Calculated properties

1. Mg2HgZnTe4 (Pm): SevenNet-l3i5 (machine-learned potential) (remark: without LO-TO splitting) highest zone-center phonon 234 cm⁻¹
2. LuSbSe (#139): HSE06 (remark: doubtful: differences from other cells or methods may come from unequal k-meshes, smearings or other settings) lowest optical phonon at the zone centre (negative if imaginary) -90.52 cm⁻¹
3. CaEu2Zn(103) (#123): r2SCAN surface energy 0.65 J/m²
4. In4PbBi3 (#140): r²SCAN+rVV10 unscreened plasma energy of free electrons 4.18 eV, least unscreened plasma energy over polarisations 2.59 eV, lowest plasmon 12.72 eV, plasmonic quality −ε1/ε2 at 633 nm 1.1, sunlight absorbed by an opaque piece 20 %, daylight through a 10 nm film 12 %
5. Ni3AgSn2Sb (#8), (100) plane strained biaxially by +3%: MACE-MPA-0 (machine-learned potential) volume 18.1 Å³ per atom
6. Ba3Mg2Sb4 (C2/m): r²SCAN+rVV10 elastic constant (C46) 4.6 GPa
7. BaNiRuAs2 (I-4m2): r2SCAN highest NQR line (As) 15.0 MHz
8. Hf0.6Ta0.4O1.34N0.57/Si insulator-semiconductor interface: dielectric-dependent PBE0 (remark: a learned potential made the glass; this method failed its lab check) computed insulator gap 4.108 eV
9. BaRh2Sn (P63/mmc), -3% biaxial strain in the (10-10) plane, other dimensions held: r2SCAN energy relative to the unstrained cell 20.26 meV/atom, mean in-plane stress, positive in tension -3.672 GPa
10. Cd2Zn2TeSe3(11-1) (#5), top layer Se, then CdZn, from the bulk band edges: HSE06 surface electron affinity 4.33 eV
11. HgOS (P63): HSEsol computed least direct gap 1.23 eV, density 7.39 g/cm³, energy above competing phases 39 meV/atom
12. Ge2N2O (#36), [010] axis strained uniaxially by +1%: PBEsol static dielectric constant 7.6
13. In2Se3 (#12): r2SCAN r2SCAN gap without the coupling 0.68 eV; vs measured: In2Se3 (phase not stated): band gap = 1.25 eV (298 K)
14. La2Ni3PdSi4 (P-4m2): r2SCAN bulk modulus 129 GPa
15. Ta6NbW (#65): r2SCAN elastic constant (C11) 292 GPa, elastic constant (C12) 167 GPa, elastic constant (C13) 168 GPa, elastic constant (C22) 298 GPa, elastic constant (C23) 168 GPa, elastic constant (C33) 296 GPa
16. CaThIBr5 (#1): HSE06+D3(BJ) electron effective mass 0.84 electron masses
17. Ba2Sc2O5 (#55): r²SCAN+rVV10 volume 15.5 Å³ per atom
18. PbS (P4/ncc): optB86b-vdW volume 26.6 Å³ per atom; vs measured: PbS (Fm-3m): volume = 25.91 Å³/atom (150 K, diffraction)
19. RbEuPO4 (#62): r2SCAN bulk over shear modulus 2.46, longitudinal sound speed 4.26 km/s, transverse sound speed 2.19 km/s, mean sound speed 2.45 km/s, Debye temperature 298 K, minimum lattice thermal conductivity 0.80 W/(m K)
20. V4InGaN2 (P-6m2): r2SCAN electrons per atom (filled shells, V 3d) 3.7, band centre from the Fermi level (filled shells, V 3d) -2.45 eV, electrons per atom (filled shells, In 5s) 1.1, band centre from the Fermi level (filled shells, In 5s) -6.14 eV, electrons per atom (filled shells, In 5p) 2.3, band centre from the Fermi level (filled shells, In 5p) -3.59 eV
21. Mg5Pt6Ag (#71): r2SCAN nearest neighbours (Mg–Pt) 2.69 Å, nearest neighbours (Pt–Ag) 2.81 Å
22. Np2Pt2Sn (#127): MACE-MPA-0 (machine-learned potential) bulk modulus 108 GPa
23. K2PtH4 (#139): HSE06+BSE energy of the lowest bright exciton 2.376 eV
24. ZrTiSb (Pnma): r2SCAN quadrupole coupling size (Ti) 12.9 MHz, highest NQR line (Ti) 2.72 MHz, field gradient Vzz (Sb) 3.98 ×10²¹ V/m², field gradient's asymmetry (Sb) 0.13, quadrupole coupling size (Sb) 52.3 MHz, highest NQR line (Sb) 15.6 MHz